Computed values

According to r²SCAN with HSE06 band edges, a vacant Ca site (Va_{Ca}) in monoclinic ordered Ba0.5Ca0.5CO3 [P21/m, #11] (remark: further charges may be stable) has a number of unpaired electrons per defect of charge -1 of 1 and a number of unpaired electrons per defect of charge -2 of 0.00.

According to r²SCAN + SOC, triclinic Sc2S3 (discandium trisulfide) [P-1, #2] has an intrinsic thermopower along the second most conductive direction at 900 K of 64 μV K⁻¹ and a zero-doping Seebeck coefficient at 900 K in the third most conductive principal direction of 857 μV K⁻¹.

Measurements on CaBr2 (Pnnm) find a cohesive energy of 263.8 kcal/mol (298 K) and a density of 3.354 g/cm³ (C35). At the r²SCAN+rVV10 level, CaCl2-type calcium dibromide shows an energy above the convex hull of 6 meV/atom, a crystal binding energy relative to isolated atoms of 4.02 eV atom⁻¹ and a mass per unit volume of 3.45 g cm⁻³.

According to r²SCAN, CrCoRh4Ga2 [P4/mmm] has a partial DOS of Cr 3d states at E_F per eV and Cr atom of 1.06, a partial DOS of Co 3d states at E_F per eV and Co atom of 0.21, a partial DOS of Rh 4d states at E_F per eV and Rh atom of 0.40, a partial DOS of Ga 4s states at E_F per eV and Ga atom of 0.009 and a partial DOS of Ga 4p states at E_F per eV and Ga atom of 0.080.

In experiments on AgAlSe2 (I-42d), the volume is 23.83 Å³/atom (diffraction). At the TPSS level, tetragonal AgAlSe2 (silver aluminum diselenide) [P42/m, #84] shows a volume per atom of 32 Å3/atom.

According to r²SCAN+U, Ba2MnZrO6 [Fm-3m] (at 600 K) has a phonon frequency below which 50% of the heat is carried for a grain size of 100 nm of 95 cm⁻¹ and a phonon frequency below which 90% of the heat is carried for a grain size of 100 nm of 343 cm⁻¹.

At the HSE06 level, Cl on C's site next to a vacancy of C in 4H-SiC [P63mc] (remark: Cl_C–v_C(0) has rearranged away from the named sites) shows an association energy (isolated defects minus complex) for Cl_{C}[0] + Va_{C}[0] ⇌ (Cl_{C}–Va_{C})[0] of 3.08 eV.

According to r²SCAN+rVV10, triclinic C10H10ClCrNO3 [P-1, #2] has a heat of formation of -0.4 eV atom⁻¹.

According to LDA, cubic Ga4Bi3Sb [P-43m, #215] has a volume per atom of 30 Å3/atom.

At the r²SCAN level, orthorhombic Al2GaN3 [Immm, #71] shows a volume per atom of 9 Å3/atom.

At the r²SCAN level, Pt2CuAl6 [P-3m1] shows an a-axis length of 4.111 angstrom, a c of 10.28 angstrom, a mass per unit volume of 6.797 g cm⁻³ and a mean nearest-neighbour distance of 2.521 angstrom.

According to MACE-MPA-0 (machine-learned potential), tetragonal Ni5Au [P4/mmm, #123] has a minimum optical phonon frequency ω_min at the Γ point (imaginary modes negative) of 70.71 cm⁻¹.